Calculated properties

* AlK3P2 (Ibam): r²SCAN computed band gap 1.29 eV
* Ba3MnO4 (Pmn2_1): r²SCAN+rVV10 computed band gap 1.26 eV
* Mo (Im-3m), +3% shear strain between [110] and [001]: r²SCAN computed band gap 0.00 eV [experiment: unstrained Mo (Im-3m): band gap = 0 eV (a metal, no gap)]
* wurtzite CSi, shear strain of +2.25% between the [0001] and [11-20] directions: GW (G0W0 from PBE) computed band gap 3.07 eV [experiment: unstrained CSi (2H, P63mc): band gap = 3.3 eV]
* GaInSe2, 2D sheet: PBE+D3(BJ) computed band gap 1.66 eV
* MgMoN2 (P63/mmc), +2% biaxial strain in the (0001) plane: HSE06@PBE computed band gap 0.94 eV
* HfO2 (Pca21): rSCAN computed band gap 4.94 eV [experiment: HfO2 (amorphous): band gap = 5.7 eV (electron energy loss spectroscopy)]
* rutile GeO2 (P42/mnm), +1% biaxial strain in the (001) plane: HSE06@PBE computed band gap 3.31 eV [experiment: unstrained GeO2 (rutile, P42/mnm): band gap = 4.68 eV]
* CuF6FeLi (P4_2nm): r²SCAN+U computed band gap 0.97 eV
* HfO4Sn (Pnc2): HSE06 computed band gap 4.84 eV
* AlTa3Zr2 (R-3c): r²SCAN computed band gap 0.00 eV
* B6Hf2Lu (R-3m): PBEsol computed band gap 0.00 eV
* Br5TeThY (Pm): DD-r²SCANH with spin-orbit coupling computed band gap 2.97 eV
* Ba2O6TiZr (P4/mmm): r²SCANh computed band gap 3.07 eV [experiment: Ba2O6TiZr (alloy, Pm-3m): band gap = 3.3 eV (diffuse reflectance)]
* BF4Li (I-42m): HSEsol computed band gap 10.91 eV
* Al2Ba3Br2O5 (I4/mmm): r²SCAN0 computed band gap 5.57 eV
* CuLaOSe (P4/nmm): r²SCANh computed band gap 2.61 eV [experiment: band gap = 2.8 eV (direct)]
* Bi2Se2Te, 2D sheet, 2L, θ = 180°, Se atop Te: HSE06@PBE computed band gap 1.21 eV
* Cu4S4Ti (I-42m): r²SCANh computed band gap 2.24 eV
* Au3Cs3PSb (R3m): HSE06 computed band gap 1.81 eV
* OTl2 (R-3m): HSE06+D3 computed band gap 0.90 eV
* BaMgSn2 (Cmcm): r²SCAN computed band gap 0.00 eV
* BaS4SiZn (I222): HSE06 computed band gap 3.95 eV
* O3-NaO2Rh: HSE06@PBE computed band gap 3.05 eV [experiment: band gap = 1.8 eV (298 K, UV-vis diffuse reflectance)]
* Be2MgN2 (P-3m1), P = 1.5 GPa: PBEsol computed band gap 4.02 eV
* CsSbAsF7 (P21): r²SCAN+D3 computed band gap 4.97 eV
* CdCs2O2 (Pbcn): HSE06 computed band gap 3.09 eV
* AlInP2 (P3m1): GW (G0W0 from PBE) computed band gap 2.11 eV [experiment: In0.5Al0.5P (zincblende random alloy, F-43m): smallest direct gap = 2.6 eV (film, low-temperature optical absorption)]
* YMnCo4 (Cmmm): r²SCAN computed band gap 0.00 eV
* CNNbW (P3m1): LDA computed band gap 0.00 eV
* Al2As4Ga3InP2 (P1), P1 site ordering, fraction of unlike pairs = 50%: HSE06 computed band gap 1.94 eV
* Hg3W7As2S12 (P-6): HSE06 computed band gap 1.65 eV